Bulk modulus: theory against experiment

alpha-quartz SiO2. Measurements give 38 GPa (α-quartz), 36 GPa (quartz, 298 K) and 39 GPa (α-quartz). Calculations give 34.5 GPa with SevenNet-0 (machine-learned potential), 34.02 GPa with PET-OMAD-S (machine-learned potential), 31.5 GPa with PBEsol, 49.47 GPa with LDA and 38 GPa with r2SCAN.

rock-salt InAs (Fm-3m). Experiment gives 40.6 GPa (rock-salt, high-pressure phase, extrapolated to zero pressure, EDXD). Calculations give 69.87 GPa with PBE+D3(BJ), 72.42 GPa with HSE06, 72.76 GPa with PBEsol, 72.79 GPa with revTPSS and 72.05 GPa with r2SCAN.

ThOS (P4/nmm). Experiment gives 201 GPa. Calculations give 127.1 GPa with SevenNet-l3i5 (machine-learned potential), 143 GPa with r2SCAN and 147.2 GPa with PBEsol.

white tin (Sn). Measurements give 58.2 GPa (β, 293 K). Calculations give 45.63 GPa with MACE-MPA-0 (machine-learned potential), 54 GPa with r2SCAN, 57 GPa with r²SCAN+rVV10, 58.17 GPa with LDA and 57.38 GPa with PBEsol.

Ruddlesden-Popper Sr2IrO4. Measurements give 162 GPa (20 K, synchrotron powder XRD in a diamond anvil cell with helium). Calculations give 142 GPa with r2SCAN and 148 GPa with r²SCAN+rVV10.

CaMn2Sb2 (P-3m1). In the lab it is 42 GPa (single crystal, single-crystal XRD in a diamond anvil cell below 5.4 GPa). Calculations give 48 GPa with r²SCAN+rVV10.

normal spinel Mg2TiO4 (Fd-3m). In the lab it is 166 GPa (cubic inverse spinel, powder, 300 K, high-pressure XRD). Calculations give 166 GPa with r²SCAN+U, 167 GPa with r2SCAN, 148.5 GPa with PET-OMat-S (machine-learned potential) and 160 GPa with PBEsol.

Ni2In-type SrH2. Measurements give 42.4 GPa (extrapolated to zero pressure from above about 7 GPa, at room temperature, by x-ray diffraction under compression, on a powder). Calculations give 41.1 GPa with r2SCAN.

perovskite MgGeO3. In the lab it is 229 GPa (perovskite). Calculations give 216 GPa with r2SCAN, 197.5 GPa with MACE-MPA-0+D3(BJ) (machine-learned potential), 219.3 GPa with rigid-ion Morse (force field), 186.1 GPa with SevenNet-l3i5 (machine-learned potential) and 199.9 GPa with PBEsol.

spinel MnFe2O4. In the lab it is 185 GPa (spinel). Calculations give 152 GPa with PBE, 179 GPa with r²SCANh, 171 GPa with r2SCAN, 161 GPa with vdW-DF-cx and 175 GPa with HSE06.

ε-ZrH2 (I4/mmm). In the lab it is 125 GPa and 119 GPa (body-centred tetragonal, powder, synchrotron X-ray diffraction in diamond anvil cell). Calculations give 147 GPa with LDA, 140 GPa with SevenNet-l3i5 (machine-learned potential), 138 GPa with r2SCAN, 131.5 GPa with PET-OMat-S (machine-learned potential) and 132.5 GPa with PBE.

orthorhombic perovskite SrRuO3. Measurements give 171.5 GPa (polycrystal, speeds of sound). Calculations give 123 GPa with r2SCAN and 144 GPa with PBEsol.